- Ga$_4$Re$_5$Si$_6$ (P4/n): r²SCAN mean atomic volume 13.5 Å3/atom
- CsCl-type CuPd, -2.4% (001) biaxial strain: MEAM (force field) mean atomic volume 12.7 Å3/atom [lab value: unstrained CuPd (Pm-3m): volume = 13.34 Å³/atom (diffraction)]
- Bi$_4$Mg$_7$Te (R$\bar{3}$m): r2SCAN+rVV10 mean atomic volume 27.4 Å3/atom
- PbS$_2$Zn (P$\bar{4}$m2): RPBE mean atomic volume 28.3 Å3/atom